orthorhombic EuAu (space group Cmcm), -0.8% (001) biaxial strain
functional: PBEsol
net magnetic moment: 3.56 μB per atom

monoclinic AgRu(PO4)2 (space group C2/m)
functional: r2SCAN
net magnetic moment: 0.00 μB per atom

tetragonal SrCu2SiSe4 (space group I-42m)
functional: r2SCAN
net magnetic moment: 0.00 μB per atom

orthorhombic Fe11Si (space group Cmmm), magnetic ordering: ferromagnetic
functional: OFR2
net magnetic moment: 1.98 μB per atom

orthorhombic YMgO (space group Cmce)
functional: r2SCAN
net magnetic moment: 0.00 μB per atom

triclinic BiRuO5 (space group P1)
functional: r2SCAN+rVV10
net magnetic moment: 0.00 μB per atom

Pb2FeBiO6 (space group Fm-3m), on the lattice of Ba2FeBiO6
functional: AM05
net magnetic moment: 0.30 μB per atom

orthorhombic La6MgGa2 (space group Immm)
functional: r2SCAN
net magnetic moment: 0.07 μB per atom

tetragonal EuNiPH (space group P4/nmm)
functional: r2SCAN
net magnetic moment: 0.00 μB per atom

rhombohedral CrBr3
functional: HSE06
net magnetic moment: 0.75 μB per atom
observed: saturation moment per atom = 0.7125 μB (single crystal, 2 K, magnetometry)

Ag4Co (space group Ibam), -0.75% uniaxial strain along [100]
functional: HSE06
net magnetic moment: 0.42 μB per atom

tetragonal Co3NiGa4 (space group P4/mmm)
functional: r2SCAN
net magnetic moment: 0.00 μB per atom

monoclinic Bi5Se5S2 (space group C2/m)
functional: r2SCAN+rVV10
net magnetic moment: 0.00 μB per atom

monoclinic VCrAl (space group C2/m)
functional: r2SCAN
net magnetic moment: 0.00 μB per atom

monoclinic CoGaNbS4 (space group Pm)
functional: r2SCAN+rVV10
net magnetic moment: 0.00 μB per atom

trigonal FeCoSi (space group P3m1), -1% (11-20) biaxial strain
functional: r2SCAN
net magnetic moment: 1.00 μB per atom